Computed values

With r2SCAN, we obtain for the niobium copper germanide NbCuGe (Pnma) a number of electrons in occupied 4d states per Nb atom of 4.4, a band center ε_4d − EF of occupied Nb states of -2.61 eV, a number of electrons in occupied 3d states per Cu atom of 9.7, a band center ε_3d − EF of occupied Cu states of -4.01 eV, a number of electrons in occupied 4s states per Ge atom of 1.3 and a band center ε_4s − EF of occupied Ge states of -10.08 eV.
With r2SCAN, we obtain for the holmium platinum silicide HoPtSi (Pnma) a formation energy per atom of -1.3 eV per atom.
With r2SCAN, we obtain for Ti2Co2IrPtZn2 (P-4m2) a density of states at the Fermi level with spin-orbit coupling of 0.32 per eV per atom and an atomization energy per atom with SOC of 4.72 eV per atom.
Calculations on ordered In0.75Al0.25P0.75Sb0.25 (Cm) with GAM yield a mean atomic volume of 27 Å^3/atom.
Calculations on the V 2p core level of Ba2V2O7 (P-1) (reference: vanadium, in space group 229) with r2SCAN yield an EB referred to the valence-band maximum (VBM) of 514.18 eV, a core-level shift (CLS) of 2.08 eV, an initial-state contribution to the core-level shift of -0.23 eV and a final-state screening contribution to the chemical shift of 2.31 eV.
With MACE-MPA-0 (machine-learned potential), we obtain for the silver bismuth oxide AgBi3O6 (P2/m) a lowest optical-branch frequency at the BZ center (negative for an imaginary mode) of 50.20 1/cm.
With r2SCAN+rVV10, we obtain for Na6MgBr6Cl2 (Fm-3m) an energy above the hull (EAH) of 21 meV per atom, a cohesive energy (E_coh) of 3.21 eV per atom and a crystallographic density Dx of 3.09 g/cc.
With HSE06, we obtain for Ta4O9 (C2/c) a magnetization M of 0.0 μB per atom.
Calculations on Nd7ThB48 (P4/mmm) with r2SCAN yield a formation energy per atom of -0.5 eV per atom.
Calculations on Co7O2(AsO6)(AsO4) (Imma) (300 K) with r2SCAN+U yield a third- to second-order force ratio F3/F2 in percent at classical thermal displacements of 16, a % of heat-carrying phonon scattering from 4ph processes of 4 and an off-diagonal contribution to lattice thermal conductivity in percent of 7.
Calculations on a-SiAlON (24.7 at.% Si, 17.2 at.% Al, 23.8 at.% O and 34.3 at.% N) with r2SCAN+rVV10 (remark: a learned potential made the glass) yield a vibrational specific heat (harmonic, T = 100 K) of 0.193 J/g·K, a vibrational specific heat (harmonic, T = 150 K) of 0.352 J/g·K, a vibrational specific heat (harmonic, T = 200 K) of 0.498 J/g·K, a vibrational specific heat (harmonic, T = 250 K) of 0.623 J/g·K, a vibrational specific heat (harmonic, T = 300 K) of 0.727 J/g·K and a vibrational specific heat (harmonic, T = 400 K) of 0.880 J/g·K.
Calculations on Ba2LaSbO6 (C2/m) with HSE06 yield a calculated electronic band gap of 5.8 eV.
With r2SCAN, we obtain for intermetallic Ca5IrAu2 (Pbam) a density of states at the Fermi level with spin-orbit coupling of 0.35 per eV per atom.
Calculations on C3H9F6N3O2V2 (P222_1) with r2SCAN+U+rVV10 yield an O quadrupolar coupling magnitude of 1.62 MHz and an O NQR frequency ν_NQR (highest line) of 0.478 MHz.
With r2SCAN, we obtain for CoPtBe2 (Fm-3m) a colour parameter L* of 82, a redness (a*) of -3, a yellowness (b*) of 4 and a chroma (C*ab) of 5.
In experiments on Cs2NaInCl6 (Fm-3m), the optical gap is 4.9 eV (powder, UV-vis absorption). With HSE06, we obtain for double perovskite Cs2NaInCl6 a calculated electronic band gap of 4.5 eV.